Computed values

Formula	Symmetry	System	Theory	Result	measured
ScTi2InN	P4/mmm	-	DFT-r2SCAN	energy above hull 43 meV/atom; cohesive energy 5.17 eV/atom; states at Fermi level 0.52 per eV per atom; unenhanced Sommerfeld coefficient 6.10 mJ/(mol K²); density 5.70 g/cm³	-
rutile molybdenum(IV) oxide (MoO2)	-	-	r²SCAN+U	specific heat at 300 K 0.452 J/(g K); electrons part of heat capacity 0.3 J/(mol K)	-
niobium(II) sulfide (NbS)	P-6m2	-2% biaxial strain in the (10-10) plane	PBEsol+DMFT	electronic heat capacity coefficient γ 3.518 mJ/(mol K²)	-
Sr3Y4S8	C2/m	-	r²SCAN+rVV10	energy above hull 72 meV/atom; cohesive energy 5.56 eV/atom; states at Fermi level 0.24 per eV per atom; unenhanced Sommerfeld coefficient 8.4 mJ/(mol K²); density 3.90 g/cm³	-
TaNbIr6	P4/mmm	-	DFT-r2SCAN	energy above hull 6 meV/atom; cohesive energy 7.85 eV/atom; states at Fermi level 0.28 per eV per atom; unenhanced Sommerfeld coefficient 5.28 mJ/(mol K²); density 19.99 g/cm³; formation energy with spin-orbit coupling -0.709 eV/atom	-
Nb3AsTe3	P6_3/m	-	first-order quasi-harmonic phonons in HSE06 (with r²SCAN's k-mesh correction)	mean linear thermal expansion at 300 K by HSE06 8.9 10⁻⁶/K; mean linear thermal expansion from 300 to 1000 K by HSE06 9.4 10⁻⁶/K; mean Grüneisen parameter at 300 K by HSE06 1.25; thermal pressure coefficient at 300 K by HSE06 2.07 MPa/K; Reuss bulk modulus at 300 K by HSE06 75.4 GPa; heat capacity at constant pressure at 300 K by HSE06 168.0 J/(mol K)	-
niobium disulphide (NbS2)	Cmcm	-	PBEsol+DMFT	electronic heat capacity coefficient γ 7.683 mJ/(mol K²)	NbS2 (P63/mmc): Sommerfeld coefficient = 18.39 mJ/(mol K²) (below 10 K, from the heat capacity, on a polycrystal)
V4Mn3Rh	P4/mmm	-	DFT-r2SCAN	energy above hull 57 meV/atom; cohesive energy 4.46 eV/atom; states at Fermi level 0.85 per eV per atom; unenhanced Sommerfeld coefficient 16.00 mJ/(mol K²); density 7.21 g/cm³	-
UNi2SiC	Cmcm	-	DFT-r2SCAN	energy above hull 3 meV/atom; cohesive energy 5.89 eV/atom; states at Fermi level 0.73 per eV per atom; unenhanced Sommerfeld coefficient 8.55 mJ/(mol K²); density 10.03 g/cm³; formation energy with spin-orbit coupling -0.497 eV/atom	-
TiTaGaC	P-3m1	+3% biaxial strain in the (0001) plane	PBEsol+DMFT	electronic heat capacity coefficient γ 3.860 mJ/(mol K²)	-
RbFeSe2	C2/c	-	r²SCAN+rVV10	vibrational entropy (50 K) 31.2 J/(mol K); vibrational entropy (100 K) 72.4 J/(mol K); vibrational entropy (200 K) 129.6 J/(mol K); vibrational entropy (298 K) 166.8 J/(mol K); vibrational entropy (600 K) 234.4 J/(mol K); vibrational entropy (1000 K) 285.2 J/(mol K)	-
LiB2N2H11	P21/c	-	r²SCAN+rVV10	vibrational entropy (50 K) 10 J/(mol K); vibrational entropy (100 K) 38 J/(mol K); vibrational entropy (200 K) 98 J/(mol K); vibrational entropy (298 K) 149 J/(mol K); vibrational entropy (600 K) 282 J/(mol K); vibrational entropy (1000 K) 418 J/(mol K)	-
BaSn2O3	Cmcm	-	DFT-r2SCAN	vibrational entropy (50 K) 31.2 J/(mol K); vibrational entropy (100 K) 73.8 J/(mol K); vibrational entropy (200 K) 140.4 J/(mol K); vibrational entropy (298 K) 189.0 J/(mol K); vibrational entropy (600 K) 285.0 J/(mol K); vibrational entropy (1000 K) 359.4 J/(mol K)	-
CuNi4O5	P-1	-	harmonic phonons (r²SCAN+U, with PBEsol+U's Born charges)	ratio of the lowest phonon gap's upper edge to its lower (1 if there is no gap) by r2SCAN+U 1; zero-point energy by r2SCAN+U 58.7 meV per atom; vibrational entropy at 298 K by r2SCAN+U 194 J/(mol K); harmonic heat capacity at 298 K by r2SCAN+U 203 J/(mol K); harmonic heat capacity per volume at 298 K by r2SCAN+U 3.66 MJ/(m³·K)	-
VS3	Cmcm	at 1 GPa	PBEsol+DMFT	electronic heat capacity coefficient γ 3.400 mJ/(mol K²)	-
SrRuIrO6	P312	-	PBEsol+DMFT	electronic heat capacity coefficient γ 28.854 mJ/(mol K²)	-